DFT results

Within r2SCANh, Mg2HgZnSe4 (R3m) (on the lattice of Mg2HgZnS4) is found to have a calculated min. direct gap of 2.003 eV. Within GW (G0W0 from r2SCAN), In2BAl5N8 (Cm, no. 8) is found to have a calculated min. direct gap of 3.473 eV. the InCdTlBr6 (11-20) surface (P312, no. 149) (thickness t = 14.0 Å) was studied in DFT-HSE06, where its calculated min. direct gap equals 3.879 eV. Within GW (G0W0 from PBE), CaSO4 (I41/a, no. 88) (in the CaSeO4 lattice) is found to have a calculated min. direct gap of 8.531 eV. Al3In2P4Sb (Cm, no. 8) was studied in DFT-HSE06, where its calculated min. direct gap equals 2.047 eV. Within DFT-PBEsol, the (100) surface of CaAlSiN3 (P21) (14.7 Å film) is found to have a calculated min. direct gap of 2.578 eV. As measured, bulk CaAlSiN3 (Cmc21) has an optical gap of 5.3 eV (powder, absorption edge, approximate, diffuse reflection). Within DFT-r2SCAN, Tl2ZnF4 (I4/mmm) (+2% biaxial strain in the (001) plane, other dimensions held) is found to have a calculated min. direct gap of 4.141 eV. thenardite-type Cd2SiO4 was studied in TASK, where its calculated min. direct gap equals 3.340 eV. BaSiF (R-3m) was studied in M06-SX, where its calculated min. direct gap equals 0.501 eV. Bi4CsTe6 (C2/m, no. 12) (-1% equibiaxial strain in (100)) was studied in HSEsol, where its calculated min. direct gap equals 0.745 eV and its directionally averaged hole effective mass (harmonic mean) equals 0.148 mₑ. As measured, unstrained Bi4CsTe6 (C2/m) has a band gap of 0.1 eV (approximate value). Within DFT (LDA), LuTlSe2 (R-3m) is found to have a calculated min. direct gap of 1.514 eV. Within r2SCAN0, Ag5YBa2S6 (C2/m, no. 12) (+1% equibiaxial strain in (010)) is found to have a calculated min. direct gap of 3.211 eV. Hf3S2SeTe3 (R3, no. 146) was studied in DFT-r2SCAN (remark: doubtful: the gap is so narrow that the bands may be crossed or inverted), where its calculated min. direct gap equals 0.874 eV. Within DFT-HSE06, ZnMg2N2 (I4/mmm, no. 139) (+2% [100] uniaxial strain) is found to have a calculated min. direct gap of 1.357 eV. Within vdW-DF3-opt1, Cd2OS (I-42d, no. 122) (remark: doubtful: the gap is so narrow that the bands may be crossed or inverted) is found to have a calculated min. direct gap of 0.117 eV. Within DFT-PBEsol, InLiSi2O6 (C222, no. 21) is found to have a calculated min. direct gap of 3.752 eV. Within MS-B86bl, the GaCdAsS (11-20) surface (R3m, no. 160) (thickness t = 4.0 Å) is found to have a calculated min. direct gap of 2.502 eV. α-KrF2 (I4/mmm, no. 139) (under 4 GPa pressure) was studied in DD-r2SCANH, where its calculated min. direct gap equals 7.644 eV. Cd3Mg2S3Se2 (R3m, no. 160) (+1.5% equibiaxial strain in (0001)) was studied in DFT-HSE06, where its calculated min. direct gap equals 1.950 eV, its strain energy equals 3.428 meV per atom and its half-trace of the in-plane stress tensor (compression negative) equals 1.408 GPa. TiZrO4 (P2/c, no. 13) was studied in DFT-r2SCAN, where its calculated min. direct gap equals 3.783 eV. As measured, TiZrO4 (alloy, Pbcn) has a band gap of 3.65 eV (diffuse reflectance at room temperature). Ga5In3P2As6 (R3m, no. 160) (+0.8% equibiaxial strain in (0001)) was studied in GW (G0W0 from r2SCAN), where its calculated min. direct gap equals 0.754 eV. SrO2 (Immm, no. 71) (in the CaO2 lattice) was studied in DD-RSH-CAM, where its calculated min. direct gap equals 6.670 eV. Ga5In2P7 (R3m, no. 160) was studied in DFT-HSE06, where its calculated min. direct gap equals 1.772 eV. Within SCAN0, PbTlGeO3F (P-6m2, no. 187) is found to have a calculated min. direct gap of 4.895 eV. TiCu3NaS4 (P-43m, no. 215) was studied in DFT-r2SCAN, where its calculated min. direct gap equals 2.200 eV. TlScF6 (R-3, no. 148) was studied in DFT-PBEsol, where its calculated min. direct gap equals 4.112 eV. Within GFN1-xTB (tight binding), B6P5Sb (Cm, no. 8) is found to have a calculated min. direct gap of 1.694 eV. Within DFT-HSE06, Li3SbS4 (P-43m, no. 215) is found to have a calculated min. direct gap of 2.521 eV. Within mBEEF, C6H7FO3 (P1, no. 1) (under 1 GPa pressure) is found to have a calculated min. direct gap of 5.736 eV. MgCdS2 (P-4m2) was studied in B3PW91, where its calculated min. direct gap equals 3.317 eV. Within HISS, Au2CsPSe4 (I222, no. 23) (under 1.5 GPa pressure) is found to have a calculated min. direct gap of 2.393 eV. BePb4S4Te (I4/m, no. 87) was studied in DFT-HSE06, where its calculated min. direct gap equals 1.765 eV.